kotulskite (PdTe), (101̄0) slab, d_slab = 14.4 Å
functional: r2SCAN
work function φ: 4.93 eV

InAs/GaSb heterostructure, coherently strained to (110)-oriented InAs
functional: HSE06 + SOC
CBO (second layer − the first layer): 0.948 eV
VBO (first layer − the second layer): -0.629 eV
calculated bandgap of the first layer: 0.300 eV
calculated bandgap of the second layer: 0.619 eV
measured: the interface of GaSb with InAs: valence band offset 0.51 eV (GaSb's edge is the higher); the interface of InAs with GaSb: conduction band offset 0.88 eV (GaSb's edge is the higher, 300 K)

AlGa₂ (#227)
functional: r2SCAN
volume: 17.9 A^3/atom

SeO₂ (#225)
functional: optB88-vdW
volume: 11.6 A^3/atom
measured: SeO2 (P42/mbc): volume 14.75 Å³/atom (286 K, diffraction)

Li₂Ca₈O₉ (#164)
functional: r2SCAN
calculated band gap: 4.21 eV

Ag2CuPTe4 (I-4), at 300 K
functional: r²SCAN+rVV10
median MFP of heat-carrying phonons: 4.4 nm
median phonon group velocity (heat-carrying modes): 1.4 km/s
median lifetime of the phonons responsible for heat conduction: 3.5 ps

Fe2RuSi (P4mm)
functional: HSE06
calculated band gap: 0.00 eV

Bi₂WO₆ (#41)
functional: r²SCAN, harmonic
lowest Γ-point optical phonon frequency (r2SCAN, negative if imaginary): -32 1/cm
r2SCAN wavenumber of the highest optical mode at Γ excluding the non-analytical term: 989 1/cm
r2SCAN frequency of the softest cell-doubling mode (imaginary shown as negative): -36 1/cm
most negative vibrational frequency with the r2SCAN meta-GGA (0 if all frequencies are real): -36 1/cm
phonon cutoff frequency from r2SCAN: 989 1/cm
measured: Bi2WO6 (orthorhombic Aurivillius, Pca21): highest zone-centre phonon 816 cm⁻¹ (powder, 300 K, Raman)